Simulation summary

| formula | symmetry | system | theory | volume [Å³/atom] | experiment |
|---|---|---|---|---|---|
| Cl8 Hg2 Mn1 Na1 | P-1 | - | r²SCAN+U+rVV10 | 24.5 | - |
| Hg3 Pb1 S4 | P-43m | - | DFT-LDA | 27.0 | - |
| silicon dioxide (SiO2) | Imma | - | r2SCAN meta-GGA | 19.9 | SiO2 (P3121): volume = 12.56 Å³/atom (diffraction) |
| Pb1 S2 Sn1 | R-3m | - | DFT-LDA | 24.1 | - |
| rutile GeO2 | P42/mnm | - | r2SCAN meta-GGA | 9.4 | volume = 9.20 Å³/atom (diffraction) |
| BaSr3Sn2S8 | C2 | - | HISS | 28.4 | - |
| InN | F-43m | +1.6% biaxial strain in the (001) plane | optB88-vdW | 16.2 | unstrained InN (P63mc): volume = 15.39 Å³/atom (diffraction) |
| H1 O8 Se2 Tl1 U1 | P2_1/c | - | r2SCAN meta-GGA | 16.6 | - |
| Au1 I2 In1 | C2/m | -1% uniaxial strain along [100] | HSE06 hybrid DFT | 42.3 | - |
| Al1 Pt3 | P4/mbm | - | r2SCAN meta-GGA | 14.8 | - |
| Cu4 P8 Si1 | I4_1/a | - | r2SCAN meta-GGA | 16.3 | - |
| Ge1 O3 Tl1 | Pm-3m | - | r²SCAN+rVV10 | 10.9 | - |
| Cl6 Mg1 Ti1 | R-3 | - | HISS | 22.7 | - |
| As1 La2 S1 | P4/mmm | - | N12 | 26.5 | - |
| Ba5Sn3 | I4/mcm | - | r2SCAN meta-GGA | 44.1 | volume = 42.66 Å³/atom (diffraction) |
| B6 Bi3 P1 Sb2 | P3m1 | +1.6% uniaxial strain along [1-100] | SevenNet-0 (machine-learned potential) | 18.9 | - |